Boltzmann equation in r2SCAN predicts that Sc2HfO5 (Cmcm) (temperature: 300) has a directionally averaged lattice contribution to the thermal conductivity at 300 K (DFT, r2SCAN) of 12.1 W/(m·K), a worst-direction phonon thermal conductivity k_ph at 300 K (Boltzmann transport, r2SCAN) of 9.05 W/(m·K), a κ_L,max/κ_L,min at 300 K (r2SCAN, BTE) of 1.51, a r2SCAN Boltzmann-equation mean phonon linewidth relative to frequency at 300 K of 1.56 % and a relative coherence contribution to the lattice thermal conductivity at 300 K (BTE, r2SCAN) of 3.20 %.
r²SCAN predicts that LaRu2SiC (Cmcm) has an interband part of Im ε(ω) at a photon energy of 3 eV of 17 and an interband part of Im ε(ω) at a photon energy of 5 eV of 8.1.
r2SCAN+rVV10 with HSE06 band edges gives the V_Si defect in Na3SiSe4 (P21/c) (Wyckoff position 4e at (0.11, 0.22, 0.03)) (remark: further charges may be stable) a number of unpaired electrons per defect of charge 0 of 0.00 and a number of unpaired electrons per defect of charge -1 of 1.
r²SCAN gives YbRu4B4 (I41/acd) a N(E_F) of 0.86 per eV per atom.
r²SCAN gives Y3Cu4Si4 (Immm) a dω/dP of the highest-frequency phonon of 4.5 cm-1/GPa, a mode Grüneisen parameter of the highest-frequency phonon of 1.27, a minimum Grüneisen coefficient of vibrational modes with wavenumbers of at least 50 cm-1 of 1.27 and a volumetric elastic modulus of 114 GPa.
r²SCAN gives CsNiNp2S4 (Cmcm) an atomic volume of 25 A^3/atom.
r2SCAN+rVV10 with HSE06 band edges predicts that the V_Cl defect in AcCl3 (P63/m) (at the defect's most favorable μ limit) has an E_form (E_F at midgap) of -0.78 eV.
r²SCAN gives Ca2Ga4Se7S (Pm) a highest Gamma-point phonon wavenumber of the calculated cell of 350.3 cm⁻¹ and a mixing enthalpy with respect to Cccm CaGa2S4 and Cccm CaGa2Se4 of 2.361 meV atom⁻¹.
RPBE predicts that 1T-TiS2 (P-3m1) (remark: it relaxed far from the starting structure) has an a of 3.458 Å and a c of 7.702 Å. As measured, it has a = 3.405, c = 5.699 Å (1T).
r²SCAN gives Ac2H2TeSe (P-3m1) an Ac-site V_zz of 16.6 ×10²¹ V/m², an Ac quadrupolar asymmetry parameter η_Q of 0.00, a H-site V_zz of -0.30 ×10²¹ V/m², a H quadrupolar asymmetry parameter η_Q of 0.00, an absolute value of eQV_zz/h at the hydrogen nucleus of 0.021 MHz and a highest nuclear quadrupole resonance frequency of hydrogen of 0.016 MHz.
r2SCAN+rVV10 predicts that Zr4Te5Se (C2/m) has an interband part of Im ε(ω) at a photon energy of 0.5 eV of 8.3, an interband part of Im ε(ω) at a photon energy of 0.75 eV of 6.8, an interband part of Im ε(ω) at a photon energy of 1 eV of 14, an interband part of Im ε(ω) at a photon energy of 1.25 eV of 24, an interband part of Im ε(ω) at a photon energy of 1.5 eV of 27 and an interband part of Im ε(ω) at a photon energy of 2 eV of 16.
r2SCAN+rVV10 gives BiInS2 (P3m1) an electronic density of states N(E_F) with SO coupling of 0.17 per eV per atom.
r²SCAN predicts that Nb2CrMn3 (R-3m) has an interband ε_2 averaged over 800–2500 nm of 42.
r²SCAN predicts that Zr3Ir2Zn (P4/mmm) has a N(E_F) of 0.63 per eV per atom.
GGA-PBEsol gives MnFeNi6 (P4/mmm) a spin-resolved plasma frequency (majority channel) of 4.8 eV, a density of states at the Fermi energy in the majority spin channel of 0.21 per eV per atom, a majority-spin electron–phonon coupling constant λ of 0.076, a majority-spin transport electron-phonon coupling constant of 0.073, a plasma frequency of the minority-spin carriers of 2.6 eV and a minority-spin DOS at E_F of 0.53 per eV per atom.
r²SCAN gives amorphous Al33Sr8.8O58.2 (remark: a learned potential made the glass) a static relative permittivity ε_r of 8.913.
r2SCAN+rVV10 with HSE06 band edges gives P4/nmm BiOF(001) on P-43m Cu3NbS4(100) a VBO (BiOF − Cu3NbS4) of -2.18 eV and a CBO (BiOF − Cu3NbS4) of -0.552 eV.
HSE predicts that the ZnAl4O7(201) surface (C2/c) (terminated by Al over O, Al and 2 O, from the bulk band edges) has a surface ionization potential of 8.4 eV.
HSE gives K2LiMnBr5 (Cmc21) a calculated smallest valence-to-conduction band separation at the same k-point of 4.97 eV.
r²SCAN gives Ni8PtP2 (Cm) a real relative permittivity (n² − k²) at 633 nm of -6.8 and a dielectric loss factor ε″ at 633 nm wavelength of 20.
r²SCAN gives YMgSn2 (P4/mmm) an atomic volume of 25 A^3/atom.
r2SCAN+rVV10 predicts that Y4RuTe3 (Cmmm) has an average Bader volume of Y of 16.9 Å³, an average Bader volume of Ru of 35.2 Å³ and an average Bader volume of Te of 41.0 Å³.
r²SCAN gives ZrMnRh2 (P4/mmm) an atomic volume of 16 A^3/atom.
r2SCAN+rVV10 gives orthorhombic silicon diselenide (010) grown on tetragonal copper gallium diselenide (101) a work of separation of 0.320 J m-2, a shortest nearest-neighbour distance across the interface of 2.47 Å and a dipole potential step across the interface of -0.799 eV.
r²SCAN gives chalcopyrite MgSiN2 (I-42d) an ε(0) of 8. As measured, MgSiN2 (Pna21) has a static permittivity of 9.5 (powder).
r2SCAN+U gives CsFeBP3O11 (Pnma) an electron effective mass m_e* along the c direction of 13 m_0 and an electron effective mass m_e* along the a direction of 26 m_0.
r2SCAN+U predicts that Cs3NpF6 (C2/m) has a depth of the other spin channel's band edge below the valence band maximum of 4.88 eV and a spin splitting between the conduction band edges of 0.09 eV.
HSE gives Ag2ZnSiTe4 (I-4) a calculated E_gap of 1.6 eV.
HSE predicts that MgMn2Se2S (P3m1) (temperature: 300) has a four-phonon scattering fraction for heat-carrying phonons at 300 K (BTE, HSE06) of 18.2 % and a MFP below which phonons contribute 50% of κ_lat at 300 K (HSE06, BTE) of 62.1 nm.
r²SCAN gives LiHfRh4Ga2 (P4/mmm) a crystallographic density D_x of 10.91 g/cm3, a formation energy with respect to competing phases of -44 meV atom⁻¹, a cohesive energy E_c of 5.27 eV/atom and a total density of states (TDOS) at E_F of 0.21 per eV per atom.
r2SCAN+rVV10 gives YTeH (P-6m2) (-2.4% uniaxial strain along [0001]) an atomic volume of 19 A^3/atom.
r2SCAN+rVV10 gives RbTlTcBr6 (C2/c) an electron band mass of 13.00 m_0.